First-principles data

[r2SCAN] NbCuTe2 [P21/m]: a = 6.781 Å, unit-cell edge length b = 3.853 Å, unit cell dimension c = 7.310 Å, theoretical density = 7.539 g cm⁻³, average nearest-neighbour interatomic distance = 2.627 Å, conventional unit-cell parameter β = 108.3 degrees
[PBEsol] CrMn2Si [Fm-3m]: a = 5.535 Å, theoretical density = 7.441 g cm⁻³, average nearest-neighbour interatomic distance = 2.397 Å, shortest interatomic distance d_min = 2.397 Å
[r2SCAN] zinc metaborate [C2/c]: a = 9.250 Å, unit-cell edge length b = 5.736 Å, unit cell dimension c = 4.398 Å, theoretical density = 4.472 g cm⁻³, average nearest-neighbour interatomic distance = 1.541 Å, conventional unit-cell parameter β = 106.0 degrees [experiment: ZnB2O4 (phase not stated): density 4.2 g/cm³ (single crystal)]
[HSE06] YZrNO2 [I212121]: a = 5.636 Å, unit-cell edge length b = 5.778 Å, unit cell dimension c = 8.116 Å, theoretical density = 5.683 g cm⁻³, average nearest-neighbour interatomic distance = 2.143 Å, shortest N–neighbor distance in the first coordination shell = 2.056 Å
[r2SCAN] NbMo5 [C2/m], tungsten-for-niobium substitution (W_Nb), 1 of 6 replaced: a = 9.498 Å, unit-cell edge length b = 4.488 Å, unit cell dimension c = 5.484 Å, average nearest-neighbor distance at the 8-coordinate dopant site = 2.735 Å, lattice volume change on a per-atom basis = -0.302 %
[r2SCAN] SrMgS2O8 [R-3]: a = 4.787 Å, unit cell dimension c = 21.20 Å, theoretical density = 3.600 g cm⁻³, average nearest-neighbour interatomic distance = 1.633 Å
[PBE] auric chloride [P2_1/c] (remark: it relaxed far from the starting structure): a = 7.075 Å, unit-cell edge length b = 11.911 Å, unit cell dimension c = 7.316 Å, unit cell parameter beta = 117.01 degrees [experiment: a = 6.57, b = 11.04, c = 6.44 Å (X-ray cell quoted from Acta Cryst. 11, on the paper's own axes)]
[r2SCAN] ScCu2O4 [I4_1/a]: a = 5.430 Å, unit cell dimension c = 9.354 Å
[B3LYP] gillespite (BaFeSi4O10): a = 7.579 Å, unit cell dimension c = 16.454 Å [experiment: a = 7.495, c = 16.05 Å (gillespite, X-ray diffraction)]
[r2SCAN] Ni5Cu3 [Cmmm]: a = 7.032 Å, unit-cell edge length b = 7.046 Å, unit cell dimension c = 3.490 Å, theoretical density = 9.299 g cm⁻³, average nearest-neighbour interatomic distance = 2.464 Å
[HSE06] 1T-Li2NiO2: a = 3.087 Å, unit cell dimension c = 5.024 Å, theoretical density = 4.188 g cm⁻³, average nearest-neighbour interatomic distance = 1.938 Å, shortest interatomic distance d_min = 1.889 Å [experiment: a = 3.095, c = 5.07 Å (powder neutron diffraction)]
[HSEsol] LuAg2 [I4/mmm]: a = 3.612 Å, unit cell dimension c = 9.092 Å [experiment: a = 3.628, c = 9.113 Å (MoSi2 type)]
[r²SCAN+rVV10] chromium(VI) fluoride [R-3], at 1 gigapascals (remark: doubtful): a = 4.660 Å, unit cell dimension c = 12.80 Å, volumetric change = -4.756 %
[r2SCAN] IrMoO5 [Amm2], at 4 GPa: a = 3.744 Å, unit-cell edge length b = 3.896 Å, unit cell dimension c = 12.30 Å, theoretical density = 6.812 g cm⁻³, average nearest-neighbour interatomic distance = 1.875 Å, shortest O–neighbor distance in the first coordination shell = 1.763 Å
[r2SCAN] MgAg2Sn [P4/mmm], lead-for-tin substitution (Pb_Sn), 1 of 8 replaced: a = 4.295 Å, unit cell dimension c = 4.232 Å, average nearest-neighbor distance at the 12-coordinate dopant site = 3.061 Å, lattice volume change on a per-atom basis = 0.724 %
[r²SCAN+D3(BJ)] bismuthinite (bismuth sulphide): a = 11.35 Å, unit-cell edge length b = 3.981 Å, unit cell dimension c = 11.07 Å, theoretical density = 6.824 g cm⁻³, average nearest-neighbour interatomic distance = 2.654 Å, shortest S–neighbor distance in the first coordination shell = 2.607 Å [experiment: a = 11.354, b = 3.991, c = 11.188 Å (diffraction, on the paper's own axes), density 6.78 g/cm³ (bismuthinite, natural mineral)]
[r2SCAN] V6TeSe [P3], at 3 GPa: a = 6.752 Å, unit cell dimension c = 8.265 Å, theoretical density = 7.818 g cm⁻³, average nearest-neighbour interatomic distance = 2.443 Å, shortest V–neighbor distance in the first coordination shell = 2.360 Å, longest V–neighbour distance in the first coordination sphere = 3.048 Å
[PBEsol] BaAu3Ge [C2/m], Sb substituting for Ge, 1 in 6: a = 9.099 Å, unit-cell edge length b = 9.128 Å, unit cell dimension c = 5.538 Å, average nearest-neighbor distance at the 5-coordinate dopant site = 2.707 Å, lattice volume change on a per-atom basis = 1.437 %
[r2SCAN] NaBeAs [P6_3/mmc], zinc-for-sodium substitution (Zn_Na), 1 of 8 replaced: a = 3.805 Å, unit cell dimension c = 8.788 Å, average nearest-neighbor distance at the 12-coordinate dopant site = 3.066 Å, lattice volume change on a per-atom basis = -1.606 %
[LDA] monoclinic Sr2CaWO6: a = 5.660 Å, unit-cell edge length b = 5.800 Å, unit cell dimension c = 9.854 Å, unit cell parameter beta = 125.17 degrees [experiment: a = 5.77, b = 5.854 Å (powder X-ray diffraction, on the paper's own axes)]
[r2SCAN] alpha-diplatinum silicide, -1% [001] uniaxial strain: a = 3.955 Å, unit cell dimension c = 5.900 Å, theoretical density = 15.05 g cm⁻³, average nearest-neighbour interatomic distance = 2.467 Å, shortest Pt–neighbor distance in the first coordination shell = 2.467 Å, longest Pt–neighbour distance in the first coordination sphere = 2.950 Å [experiment: unstrained Pt2Si (tetragonal, I4/mmm): a = 3.93, c = 5.91 Å; unstrained Pt2Si (α, ZrH2 type, I4/mmm): density 15.196 g/cm³ (at 34 at.% Si, X-ray density)]
[r2SCAN] CaAu2Se4 [I4_1/a], at 1 gigapascals: a = 7.295 Å, unit cell dimension c = 12.54 Å, theoretical density = 7.462 g cm⁻³, average nearest-neighbour interatomic distance = 2.554 Å, average of the 4 shortest interatomic distances from the Au site = 2.487 Å
[r2SCAN] YRh6Si4 [P-6m2], palladium-for-rhodium substitution (Pd_Rh) (4-fold site), 1 of 18 replaced: a = 6.978 Å, unit cell dimension c = 3.766 Å, average nearest-neighbor distance at the 4-coordinate dopant site = 2.497 Å, lattice volume change on a per-atom basis = 0.296 %
[HSE06] SnPb2TeO4Br2 [Amm2], biaxially strained by +2.4% in the (100) plane: a = 5.498 Å, unit-cell edge length b = 5.810 Å, unit cell dimension c = 13.32 Å, theoretical density = 6.905 g cm⁻³, average nearest-neighbour interatomic distance = 2.388 Å, shortest Te–neighbor distance in the first coordination shell = 1.995 Å
[revPBE] orthorhombic BeSiN2 [Pna21]: a = 5.023 Å, unit-cell edge length b = 5.803 Å, unit cell dimension c = 4.723 Å [experiment: a = 4.977, b = 5.747, c = 4.674 Å (diffraction, on the paper's own axes)]
[PBEsol] MoAlB4 [P6/mmm], -0.8% [1-100] uniaxial strain: a = 2.953 Å, unit cell dimension c = 6.712 Å, theoretical density = 5.417 g cm⁻³, average nearest-neighbour interatomic distance = 1.933 Å, shortest B–neighbor distance in the first coordination shell = 1.705 Å, longest B–neighbour distance in the first coordination sphere = 1.711 Å
[r2SCAN] Hf3SiO8 [Immm]: a = 6.195 Å, unit-cell edge length b = 6.582 Å, unit cell dimension c = 6.652 Å, theoretical density = 8.469 g cm⁻³, average nearest-neighbour interatomic distance = 1.911 Å
[HSE06+D3] HfSe3 [Cmcm], -0.5% biaxial strain in the (010) plane: a = 5.338 Å, unit-cell edge length b = 19.36 Å, unit cell dimension c = 3.692 Å, theoretical density = 7.232 g cm⁻³, average nearest-neighbour interatomic distance = 2.519 Å, shortest Hf–neighbor distance in the first coordination shell = 2.694 Å
[PBEsol] Hf2Pd2Au, film with its surfaces parallel to the (001) planes, ~10 Å thick, indexed on the ordered crystal's axes: a = 4.909 Å, unit-cell edge length b = 14.72 Å, average nearest-neighbour interatomic distance = 2.701 Å, distance between the outermost atomic planes = 7.257 Å
[HSE06] ordered Rb2S0.5Se0.5 [P4/mmm]: a = 5.599 Å, unit cell dimension c = 7.934 Å
[r2SCAN] W2Si [P-31m], biaxially strained by +1% in the (0001) plane: a = 5.899 Å, unit cell dimension c = 5.327 Å, theoretical density = 12.28 g cm⁻³, average nearest-neighbour interatomic distance = 2.437 Å, shortest W–neighbor distance in the first coordination shell = 2.417 Å, longest W–neighbour distance in the first coordination sphere = 2.487 Å
[r2SCAN] tetragonal PbTiO3 [P4mm]: a = 3.845 Å, unit cell dimension c = 4.534 Å [experiment: a = 3.897, c = 4.144 Å (tetragonal)]